DFT results

Task: estimate the r2SCAN+rVV10 result for LaGaBi2 in P6/mmm.
Answer: volume 29 Å³ per atom
In the lab, it shows a volume of 29.10 Å³/atom (295 K, diffraction).

Q: What does r2SCAN meta-GGA give for Ni3Cu in I4/mmm?
A: The volume is 11 Å³ per atom.

Task: estimate the r2SCAN meta-GGA result for cubic antiperovskite K$_3$OBr.
Answer: volume 28 Å³ per atom

Q: What does r2SCAN+rVV10 give for NaTl2CaBr5 in Cmc21?
A: The volume is 32 Å³ per atom.